| Crystal | Space group | System | experimental value | Functional | Average volume per atom [Å^3/atom] |
|---|---|---|---|---|---|
| tetragonal iron tetrapolyvanadate | P4/mmm, #123 | - | Fe2V4O13 (P21/c): volume 14.63 Å³/atom (153 K, diffraction) | r2SCAN+U | 22 |
| C15 CaIr2 | Fd-3m, #227 | - | - | PBEsol | 17 |
| hexagonal Lu5NiPb3 | P63/mcm, #193 | - | - | r2SCAN | 25 |
| hexagonal Re3B4C | P63/mmc, #194 | - | - | r2SCAN | 9 |
| trigonal NbZr2CN2 | P3m1, #156 | - | - | PBEsol | 12 |
| CsCl-type TaW | - | superlattice period 1 + 1 | - | SevenNet-0 (machine-learned potential) | 17 |
| orthorhombic NaRhSi | Pnma, #62 | - | - | r2SCAN | 16 |
| orthorhombic ZnMoTeO6 | P21212, #18 | - | volume 13.16 Å³/atom (293 K, diffraction) | r2SCAN | 13 |
| cubic CoAuAl2 | Fm-3m, #225 | - | - | PBEsol | 14 |
| rhombohedral GaAlAs2 | R-3m, #166 | - | - | PBEsol | 19 |
| α-cesium bifluoride | - | - | - | SCAN | 18 |
| Ta | Im-3m | +1% biaxial strain in the (001) plane | unstrained Ta (Im-3m): volume 18.01 Å³/atom (diffraction) | PBE | 18 |
| monoclinic aluminum niobate | C2/c, #15 | - | - | LDA | 9 |
| AlBN2 | R3m | -1.6% biaxial strain in the (0001) plane | - | optB88-vdW | 8 |
| L12 Pt3In | - | ε_biax = -1% in the (001) plane | unstrained Pt3In (Pm-3m): volume 15.86 Å³/atom (diffraction) | PBEsol | 16 |
| moissanite-6H (silicon carbide) | - | uniaxial strain ∥ [0001]: +1.6% | unstrained SiC (6-layer polytype, P63mc): volume 10.36 Å³/atom (diffraction) | PBEsol | 10 |
| B19 WIr | - | - | volume 14.78 Å³/atom (diffraction) | PBEsol | 15 |
| tetragonal PbTiO3 | P4mm | - | volume 12.63 Å³/atom (diffraction) | LAK | 14 |
| B2 RuAl | Pm-3m | - | volume 13.39 Å³/atom (diffraction) | r2SCAN | 13 |
| K3Pd4Bi4 | Pm | - | - | r2SCAN+rVV10 | 29 |
| InGa2AlSe6 | R3 | +0.8% biaxial strain in the (0001) plane | - | PET-MAD-S 1.6 (machine-learned potential) | 23 |
| cubic cesium chloride | F-43m, #216 | - | CsCl (Pm-3m): volume 35.04 Å³/atom (diffraction) | PBE | 60 |
| orthorhombic TlSrBr3 | Cmcm, #63 | - | - | r2SCAN+rVV10 | 35 |
| B2O2NH | Cc | - | - | HSE06 | 6 |
| CaAu3P2 | R-3m | - | - | r2SCAN+rVV10 | 21 |
| orthorhombic PbOs2O6 | Pnma, #62 | - | - | r2SCAN | 13 |
| rhombohedral Ca3Ag2Al7 | R-3m, #166 | - | volume 20.31 Å³/atom (diffraction) | r2SCAN | 20 |
| MnP | P213 | no spin | MnP (Pnma): volume 12.34 Å³/atom (diffraction) | PBE | 11 |
| Zr2TlN MAX phase | - | - | - | r2SCAN | 18 |
| antifluorite potassium sulfide | - | at p = 8 GPa | K2S (Fm-3m) at ambient pressure: volume 33.65 Å³/atom (diffraction) | PBE | 27 |
| trigonal ScBeAlC2 | P3m1, #156 | - | - | r2SCAN | 10 |
| orthorhombic Li3AuSe2 | Ibam, #72 | - | - | HSE06 | 20 |